DD-r²SCANH with spin-orbit coupling predicts that cesium hexachloroantimonate(V) [No. 166] has a theoretical bandgap of 4.28 eV.
HSE06 predicts that Cs2BeTiO4 [No. 216] has a theoretical bandgap of 6.08 eV.
r²SCANh gives LiBi3O4Cl2 [Amm2] a theoretical bandgap of 3.68 eV.
HSE06 gives In2GaN3 [No. 164] (on the lattice of Sc2GaN3) a theoretical bandgap of 2.21 eV.
Experiment gives Ta2O5 (Amm2) a band gap of 4.0 eV (powder, diffuse reflectance). HSE06 gives tantalum(V) oxide [No. 47] a theoretical bandgap of 1.41 eV.
PBE predicts that ZrVB2 [P4/mmm] has a theoretical bandgap of 0.00 eV.
HSE06+D3(BJ) gives ordered BiSbS1.5Te0.25Se1.25 [No. 6] a theoretical bandgap of 0.55 eV.
PBE+SOC predicts that Sn2CGe [No. 160] has a theoretical bandgap of 0.00 eV.
In experiments on bulk HgTe (phase not stated), the band gap is 0.0 eV (zero-gap material). HSE03 gives the (10-10) facet of wurtzite mercuric telluride [No. 186] (16.0 Å film) a theoretical bandgap of 0.62 eV.
r2SCAN gives ordered Hf0.5Zr0.25Ti0.25Si [No. 6] (+1.5% shear strain between [010] and [001]) a theoretical bandgap of 0.00 eV.
r²SCAN+rVV10 predicts that TaWO5(ClO2) [No. 2] has a theoretical bandgap of 1.98 eV.
HSE06 predicts that KBiNb2O7 [P1] has a theoretical bandgap of 4.01 eV.
GW (G0W0@r²SCAN) predicts that LiBS2O8 [No. 81] has a theoretical bandgap of 10.79 eV.
PBE gives HfMoN [No. 156] (on the lattice of HfMoC) a theoretical bandgap of 0.00 eV.
GW (G0W0@r²SCAN) predicts that ordered NaBa0.75Sr0.25H3 [No. 6] has a theoretical bandgap of 4.97 eV.
In the lab, Cs2AgSbBr6 (double perovskite, Fm-3m) shows a band gap of 1.64 eV (indirect). GW (G0W0@r²SCAN) gives cesium silver antimony bromide [No. 164] (start: r²SCAN) a theoretical bandgap of 3.94 eV.
HSE06 gives Ba3HgTa2O9 [P-3m1] a theoretical bandgap of 4.72 eV.
HSE06 gives FeAsTe [P21/c] a theoretical bandgap of 0.10 eV.
LAK predicts that NaNCO [No. 160] (-2% biaxial strain in the (11-20) plane) has a theoretical bandgap of 4.67 eV.
r2SCAN gives tetragonal diplatinum silicide a theoretical bandgap of 0.00 eV.
Experiment gives LiIrGa2 (Fm-3m) a band gap of 0 eV (a metal, no gap). r2SCAN gives full-Heusler LiIrGa2 a theoretical bandgap of 0.00 eV.
Experiment gives AlSb (F-43m) at ambient pressure a band gap of 1.6 eV (300 K). PBE0 predicts that AlSb [F-43m] (at 0.5 GPa) has a theoretical bandgap of 2.53 eV.
r²SCAN+rVV10 predicts that Mg2RhH6 [No. 225] has a theoretical bandgap of 0.00 eV.
PBE0 gives ThGeO4 [I41/a] a theoretical bandgap of 6.88 eV.
Measurements on ScPdSb (F-43m) at ambient pressure find a band gap of 0.23 eV. HSE06 predicts that half-Heusler ScPdSb [F-43m] (at 1.5 GPa) has a theoretical bandgap of 0.51 eV.
HSE06 gives BiIBr3 [F222] a theoretical bandgap of 2.17 eV.
Measurements on unstrained NbS2Cl2 (C2/m) find a band gap of 1.89 eV (single crystal, 298 K, indirect, optical absorption). HSE06@PBE gives NbS2Cl2 [No. 12] (-1.2% uniaxial strain along [001]) a theoretical bandgap of 2.25 eV.
r2SCAN predicts that the (10-10) facet of Li2RhPtGa4 [No. 166] (3.8 Å film) has a theoretical bandgap of 0.00 eV.
HSE06 predicts that CdZnS2 [P-4m2] has a theoretical bandgap of 2.64 eV.
r2SCAN gives MnNi6H3 [No. 146] a theoretical bandgap of 0.00 eV.
r²SCAN+rVV10 gives BaSrNH [No. 166] a theoretical bandgap of 1.71 eV.
In the lab, C (diamond, Fd-3m) at ambient pressure shows a band gap of 5.5 eV (300 K). HSE06@PBE predicts that cubic diamond (carbon) (at 6 GPa) has a theoretical bandgap of 5.31 eV.